First-principles data

With LDA, we obtain for L12 Al3Sc (-1.5% biaxial strain in the (001) plane) a theoretical E_gap of 0.00 eV.
With r²SCAN+rVV10, we obtain for LuOCl (P63mc) a theoretical direct gap Eg^dir of 5.31 eV.
Calculations on ilmenite-type MnGeO3 (R-3) with r²SCAN+rVV10 yield an average volume per atom of 10.4 Å3/atom. Experimentally, MnGeO3 (Pbca) has a volume of 12.07 Å³/atom (diffraction).
Calculations on GaCsO2 (Fd-3m) with HSE06 yield a magnetic moment per atom of 0.00 μ_B/atom.
Calculations on BaSb (P63/mmc) with r²SCAN+rVV10 yield a theoretical E_gap of 0.00 eV.
With r2SCAN, we obtain for YGd2S4 (P4/mmm) an incompressibility of 84 GPa.
With optB88-vdW, we obtain for a neutral Mo-site vacancy (VMo) (next to 3 S and 3 Se) in ordered W0.25Mo0.75SSe (P3m1) (36-atom cell) a theoretical ε(lowest unoccupied) − ε(highest occupied) of 0.000 eV.
Calculations on ZrAg2Zn (Fm-3m) with PBEsol yield a density of states within about 0.2 eV of the Fermi energy of 0.359 states/eV per atom, a mean Fermi velocity ⟨vF⟩ of 5.748 10⁵ m/s, a G_Hill of 26.49 GPa, a polycrystalline Young's modulus (Hill) of 74.21 GPa, a stiffness matrix element C11 of 135.2 GPa and a stiffness matrix element C12 of 119.8 GPa.